At the r2SCAN+rVV10 level, 1T-ferrous chloride in P-3m1, trigonal shows a cell volume per atom of 21.1 Å3/atom. Measurements on FeCl2 (R-3m) find a volume of 21.91 Å³/atom (diffraction).
At the r2SCAN meta-GGA level, Zr2GeTiO8 in I-4, tetragonal shows a cell volume per atom of 10.6 Å3/atom.
According to r2SCAN meta-GGA, Ba2ZrTiN4 in P4mm (+2.4% biaxial strain in the (001) plane) has a cell volume per atom of 17.5 Å3/atom.
According to HISS, CoPt7 in Fm-3m, cubic (ε_biax = -2% in the (001) plane) (remark: doubtful) has a cell volume per atom of 14.6 Å3/atom.
At the r2SCAN meta-GGA level, BaAl4As2O12 in I4/m, tetragonal shows a cell volume per atom of 10.4 Å3/atom.
According to r2SCAN meta-GGA, LaPtCu4 in P-6m2 has a cell volume per atom of 16.2 Å3/atom.
At the r2SCAN meta-GGA level, CaCoS2O8 in C2/m, monoclinic shows a cell volume per atom of 12.3 Å3/atom.
According to HSE06 hybrid DFT, Ti2VSn in P4/mmm, tetragonal has a cell volume per atom of 16.7 Å3/atom.